DFT results

With r²SCAN+U, we obtain for U2(C2O4)F6·2H2O (space group C2/c) an enthalpy of formation of -2.44 eV per atom.
Calculations on BaCeAgSeS2 (space group Cmcm) with r²SCAN+rVV10 yield a convex hull distance ΔE_hull of 12 meV/atom, a cohesion energy of 4.96 eV per atom and a density ρ of 5.46 g/cc.
With r²SCAN+SOC, we obtain for AcMn3Ga4O12 (actinium manganese gallium oxide) (space group Im-3) a manganese orbital moment m_orb for S ∥ a of -0.011 μB.
Calculations on Zr3V3Au2 intermetallic (space group R32) with DFT-LDA yield an electronic DOS in a window of about ±0.4 eV centered on the Fermi energy of 1.057 states/eV per atom.
Calculations on CsP3 (space group I4/mcm) with r²SCAN yield a lowest zone-centre optic mode frequency (negative when imaginary) of 18.07 cm⁻¹, a mean electronic dielectric constant ε∞ of 4.129 and an orientationally averaged refractive index in the long-wavelength limit of 2.032.
With r²SCAN, we obtain for CaPdP2O7 (space group Imma) an incompressibility of 80 GPa.
Calculations on LaMg3 (space group Fm-3m) with r²SCAN yield a per-axis rms displacement of La atoms from equilibrium at 0 K of 0.040 Å and a per-axis rms displacement of Mg atoms from equilibrium at 0 K of 0.065 Å.
With optB88-vdW, we obtain for cubic perovskite lead hafnate a cell volume per atom of 14.1 Å3/atom. Experiment gives PbHfO3 (Pbam) a volume of 13.97 Å³/atom (diffraction).
Calculations on glassy Ge-As-S (32 at.% As and 30 at.% S, balance Ge) with r²SCAN+rVV10 (remark: a learned potential made the glass) yield a density ρ of 4.23 g/cc.
With HSE, we obtain for CsPrMo2O8 (cesium praseodymium molybdenum oxide) (space group Pccm) a high-frequency relative permittivity of 3.25, a RI of 1.80, a Δn of 0.054, a below-bandgap Fresnel reflectance of 0.082 and an αel of 21.1 Å³ per formula unit.
Calculations on SnAt2 (space group P63mc) with r²SCAN shifted to the HSE06 gap+SOC yield a calculated absorption onset relative to the band gap of 0.17 eV, a direct-transition absorption onset at α = 10 × 10⁴ cm⁻¹ of 1.88 eV, an α_direct at λ = 589 nm of 19 per μm and a maximum theoretical PV efficiency for a 0.5-micrometer-thick absorber (direct absorption only) of 25.8 %.
Calculations on CsAgSnCl6 (cesium silver tin chloride) (space group P312) with PBEsol+SOC (remark: doubtful: it includes the strain energy of another functional's geometry) yield an enthalpy of formation of -1.13 eV per atom.
Calculations on ThNi2Si2 (thorium nickel silicide) (space group P4/nmm) with r²SCAN yield a rigidity modulus of 89 GPa and a Young's modulus of 226 GPa.
Calculations on Ni6AuAg3Sn2 (space group P3m1) with r²SCAN yield a cell volume per atom of 15.8 Å3/atom.
With r²SCAN+rVV10, we obtain for Bi3SbS6 (space group P21/m) a rigidity modulus of 15.5 GPa and a Young's modulus of 41.2 GPa.
With r²SCAN, we obtain for Sr3Ca2Al9 intermetallic (space group R-3m) a calculated bandgap energy of 0.00 eV.